How well do first-principles methods describe rutile RuO2?

Thermal expansion at 300 K
- calculated, PBEsol: 3.153 10⁻⁶/K
- calculated, PET-OMAD-S (machine-learned potential): 2.914 10⁻⁶/K
- calculated, r²SCAN: 4.6 10⁻⁶/K
- expt.: 3.6 10⁻⁶/K (polycrystal, 293 K)

Heat capacity at 300 K
- calculated, PBEsol: 55.23 J/(K mol RuO2)
- calculated, PET-OMAD-S (machine-learned potential): 53.97 J/(K mol RuO2)
- calculated, r²SCAN: 55.8 J/(K mol RuO2)
- expt.: 56.5 J/(mol K) (heat capacity, 298 K)
- expt.: 56.52 J/(mol K) (heat capacity, 298 K)

Debye temperature
- calculated, r²SCAN: 600 K
- expt.: 569 K (single crystal, calorimetric, T^3 term of specific heat)
- expt.: 587 K (single crystal, calorimetric, T^3 term of specific heat)
- expt.: 650 K (calorimetric, heat capacity at 0.54-10 K)